NaNCO (R3m): calculated and measured properties

Entropy at 300 K
- lab: 96.64 J/(mol K) (standard entropy, 298.15 K, critically evaluated thermochemical data)
- calculated, GGA-PBEsol: 95.44 J/(K mol NaNCO)